compound & space group & method & mean atomic volume [Å³/atom] & lab value \\
\hline
PrOBr & P4/nmm & DFT (r2SCAN) & 21.6 & volume = 20.59 Å³/atom (293 K, diffraction) \\
Zr3Rh2Au & P4/mmm & DFT (r2SCAN) & 18.4 & - \\
Hg$_4$SeS$_3$ & Cmmm & DFT (r2SCAN) & 21.8 & - \\
(NH$_4$)$_2$CuCl$_4$·2H$_2$O & P4$_2$/mnm & r²SCAN+rVV10 & 10.3 & - \\
Ru$_6$WNbSi$_4$ & I4/mmm & MS0 & 13.2 & - \\
ErPm$_2$CeN$_4$ & P2/m & DFT (r2SCAN) & 15.7 & - \\
Co3NiF4Br4 & Cm & rVV10 & 18.8 & - \\
rocksalt holmium monobismuthide & - & r²SCAN+rVV10 & 30.4 & volume = 30.20 Å³/atom (diffraction) \\